Calculated properties

Formula & Symmetry & Case & Theory & Remark & Result & measured \\
\hline
LaRuSn & Pnma & - & r²SCAN, from the Fermi surface & - & mean plasma frequency 2.58 eV & - \\
NaCuSe & F-43m & - & hybrid DFT (HSE06) & - & calculated least direct gap 1.18 eV; density 4.86 g/cm³; energy above competing phases 181 meV/atom & - \\
ordered RbBr$_{0.5}$Cl$_{0.5}$ & P4/mmm & - & PET-OMAD-S (machine-learned potential) & - & bulk modulus 15 GPa & - \\
WP & I41md & - & DFT (PBE) & - & lowest optical phonon at the zone centre (negative if imaginary) 113.0 cm⁻¹ & - \\
hexagonal close-packed Os & - & - & DFT (PBE) & without LO-TO splitting & highest zone-center phonon frequency 218 cm⁻¹ & - \\
Ca$_{3}$HgTl & I4/mcm & - & DFT (r2SCAN) & - & volume 31 Å³ per atom & - \\
ThMoSi & P4/nmm & - & r²SCAN+rVV10 & - & volume 21 Å³ per atom & - \\
cubic perovskite CsMgF$_{3}$ & - & - & PBE0 & - & calculated least direct gap 9.77 eV; density 4.78 g/cm³; energy above competing phases 63 meV/atom & - \\
4H polytype of SiC containing 10^19.3 Mg dopant atoms/cm³ after growth at 1950 °C in a 10^−1 bar hydrogen ambient with anion share 1 & - & - & HSE06 defect energies in mass action & hydrogen from H2 or its compound with the anion, whichever gives it the lower chemical potential & supersaturation 1.73 eV & - \\
SrMg$_{2}$Si$_{2}$ & P$\bar{3}$m1 & - & PET-OMAD-S (machine-learned potential) & - & lowest optical phonon at the zone centre (negative if imaginary) 125.3 cm⁻¹ & - \\
CaSn$_{3}$ & Pm$\bar{3}$m & wavelength: 633, thickness: 10 & PBE, from the optical spectrum & - & plasma energy of the free electrons 4.87 eV & - \\
K$_{2}$Sn$_{2}$O$_{3}$ & Cm & - & DFT (PBEsol) & - & calculated band gap 1.2 eV & - \\
scheelite-type SmVO$_{4}$ & - & temperature: 300 & DFT (r2SCAN) & - & lattice thermal conductivity along c at 300 K by the Boltzmann equation in r2SCAN 5.86 W/(m K) & - \\
NaZn$_{3}$ & Pm$\bar{3}$m & - & PET-OMAD-S (machine-learned potential) & - & lowest optical phonon at the zone centre (negative if imaginary) 67.80 cm⁻¹ & - \\
Mo$_{3}$Mn & Pm$\bar{3}$n & - & DFT (r2SCAN) & - & net magnetic moment 0.0 μB per atom & - \\
BiCdO2I & I4mm & - & rev-vdW-DF2 & - & density 7.69 g/cm³; energy above competing phases 35 meV/atom & - \\
AlB2-type ScB2 & P6/mmm & - & CHGNet 0.3.0 (machine-learned potential) & - & volume 10 Å³ per atom & volume 10.08 Å³/atom (diffraction) \\
RbAc2CuSe4 & Cmcm & - & r²SCAN+rVV10 & - & density 6.10 g/cm³; energy above competing phases 32 meV/atom; cohesive energy 4.74 eV/atom & - \\
Na$_{2}$AgAlP$_{2}$ & Ibam & - & hybrid DFT (HSE06) & - & net magnetic moment 0.0 μB per atom & - \\
TaI$_{5}$ & Pnma & - & rev-vdW-DF2 & - & net magnetic moment 0.0 μB per atom & - \\
NiPd$_{2}$Be$_{2}$ & I4/mmm & - & DFT (r2SCAN) & - & density 8.80 g/cm³; cohesive energy 4.55 eV/atom; states at Fermi level 0.32 per eV per atom & - \\
35 nm of Si with 6×10²⁰ cm⁻³ P on 3×10¹⁷ cm⁻³ B, after 0.005 s at 1220 °C & - & - & VASP (r²SCAN) with the Fermi model & - & drive-in 13.8 nm; sheet resistance 128 Ω/sq; slope at the junction 1.07 nm/decade; active dopant at the surface 30.6 10¹⁹ cm⁻³ & - \\
Hg3S2 & C2 & - & HSE06+D3 & - & calculated band gap 1.4 eV & - \\
GeSi11 & Pmm2 & - & optB88-vdW & - & volume 21 Å³ per atom & - \\